Computed values

Crystal & Symmetry & Case & Method & Result & experiment \\
\hline
orthorhombic GeAsSe & No. 52 & - & G0W0@r2SCAN & calculated E$_g$^QP (G₀W₀) 2.55 eV & - \\
trigonal Mg$_2$Ga$_2$S$_5$ & No. 164 & - & vdW-DF3-opt2 & mass per unit volume 3.20 g/cm3; energy above the lowest-energy combination of other phases 5 meV per atom & - \\
GdPdZn & P-62m & - & r²SCAN & shear modulus 28 GPa; Young's modulus E 77 GPa & - \\
tetragonal AgAuI$_2$ & No. 122 & - & HSE06 & calculated energy band gap 1.52 eV & - \\
HfTi2CN2 & P-3m1 & - & PBEsol & cell volume per atom 10.3 A^3/atom & - \\
rubidium lanthanum sulfide (RbLaS2) & #166 & - & PBEsol & cell volume per atom 29.7 A^3/atom & volume = 30.54 Å³/atom (293 K, diffraction) \\
monoclinic Y$_2$Cu$_2$TeSe$_3$ & No. 8 & - & HSE06 & calculated direct gap E$_g$^dir 1.82 eV; mass per unit volume 5.67 g/cm3 & - \\
CrVO4-type FePO$_4$ & - & spins alternating (001) planes & PBEsol & maximum spin magnetic moment on a single atom 3.671 μB; energy relative to the ferromagnetically initialized state -79.85 meV per Fe atom & FePO4 (Pnma): ordered moment = 4.15 μB (for Fe, at 2 K, by neutron diffraction, on a powder) \\
rocksalt SrO & - & at 12 GPa & PBEsol & bulk modulus B$_0$ 146 GPa & SrO (rock salt, Fm-3m) at ambient pressure: bulk modulus = 86.16 GPa (single crystal, 298 K, isothermal, ultrasonic pulse) \\
orthorhombic BaPtAu$_2$ & No. 63 & wavelength: 633, thickness: 10 & PBE & solar absorptivity of a planar surface 47 %; daylight transmittance at a film thickness of 10 nm 35 %; photon-energy span of the hyperbolic band 0.00 eV; absolute reflectance anisotropy between polarizations at 633 nm 13 points & - \\
trigonal ScInGaN$_3$ & No. 156 & +2.25% biaxial strain in the (0001) plane & PBEsol & elastic modulus C$_{33}$ 351.6 GPa; elastic modulus C$_{44}$ 88.21 GPa; strain energy per atom 14.78 meV per atom; VRH Poisson's ratio 0.292; longitudinal wave velocity of the polycrystalline aggregate 6.589 km/s; transverse acoustic velocity v$_T$ in polycrystalline form 3.569 km/s & - \\
tetragonal Hf$_2$RuPdSn$_2$ & No. 115 & - & r²SCAN & cell volume per atom 21.2 A^3/atom & - \\
monoclinic In$_6$PAs$_5$ & No. 8 & neutral arsenic-site vacancy (site 5 of 5), 36-atom cell, from the pure elements & PBEsol & energy of formation 2.41 eV & - \\
tetragonal YZrGe & No. 139 & - & r²SCAN & cell volume per atom 23.0 A^3/atom & - \\
tetragonal SnSiO$_4$ & No. 109 & - & PBEsol & hole eff. mass (directional harmonic avg.) 1.372 m_e; Hill shear modulus 94.97 GPa; isotropic Young's modulus in the Voigt–Reuss–Hill (VRH) scheme 248.5 GPa; highest phonon frequency at q = 0 for the cell used in the calculation 854.9 1/cm; VRH Poisson's ratio 0.308; longitudinal wave velocity of the polycrystalline aggregate 7.677 km/s & - \\
AlB2-type HfB$_2$ & No. 191 & at 2.5 GPa & r²SCAN & cell volume per atom 9.8 A^3/atom & HfB2 (P6/mmm) at ambient pressure: volume = 9.90 Å³/atom (diffraction) \\
tetragonal Rb$_2$WCl$_6$ & No. 139 & - & HSEsol & max. atomic moment 1.16 μB; saturation magnetic polarisation J$_s$ 0.00 T; magnetic energy difference ΔE = E$_{other}$ − E$_{FM}$ (lowest-energy other order) -8 meV per magnetic atom & - \\
Li3Ag2H2 & R-3m & - & vdW-DF3-opt2 & calculated energy band gap 0.00 eV & - \\
tetragonal CaPd$_2$Si$_2$ & No. 139 & - & LDA & cell volume per atom 16.7 A^3/atom & - \\
tetragonal Cu$_2$BrCl & No. 115 & - & r2SCAN+D4 & mass per unit volume 4.90 g/cm3; energy above the lowest-energy combination of other phases 56 meV per atom & - \\
Heusler LiIrGa$_2$ & - & at 12 GPa & PET-OMAD-S (machine-learned potential) & cell volume per atom 12.6 A^3/atom & LiIrGa2 (Fm-3m) at ambient pressure: volume = 13.53 Å³/atom (diffraction) \\
orthorhombic KNaOs$_2$O$_6$ & No. 74 & - & r²SCAN & calculated energy band gap 0.55 eV & - \\
HgTl2 & I4/mmm & - & r²SCAN & mass per unit volume 11.76 g/cm3; cohesive energy 1.54 eV per atom; Fermi-level density of states 0.579 per eV per atom & - \\
hexagonal SrAu$_5$ & No. 191 & - & r²SCAN & mass per unit volume 13.92 g/cm3; cohesive energy 3.64 eV per atom; Fermi-level density of states 0.34 per eV per atom & - \\
PtO$_2$ & - & 2D sheet, two layers, parallel, O over a deeper O & PBE+D3(BJ) & binding energy per unit area between the two layers 0.424 J/m² & - \\
tetragonal MgScSe$_2$I & No. 119 & at 1.5 GPa & r²SCAN & minimum optical phonon frequency ω$_{min}$ at the Γ point (imaginary modes negative) 42.63 1/cm & - \\
Li2MgTa2O7 & Cm & - & r²SCAN & formation energy -2.90 eV per atom & - \\
orthorhombic BaFeGe & No. 62 & - & PBE & net magnetic moment μ 0.00 μ_B/atom & - \\
rhombohedral SrSn$_2$As$_2$ & No. 166 & - & HSE06 & net magnetic moment μ 0.00 μ_B/atom & - \\
triclinic Mo$_3$O$_3$Cl$_{11}$ & No. 1 & transition: Curie & r2SCAN+U+rVV10 fit to orders & Curie–Weiss temperature Θ$_{CW}$ from exchange parameters fitted to magnetic orderings 0.0 K & - \\
trigonal Sr$_3$TaNb$_2$O$_9$ & No. 164 & - & MACE-MPA-0 (machine-learned potential) & formation energy -2.96 eV per atom & - \\
orthorhombic LaPdGe & No. 44 & - & r²SCAN & net magnetic moment μ 0.00 μ_B/atom & - \\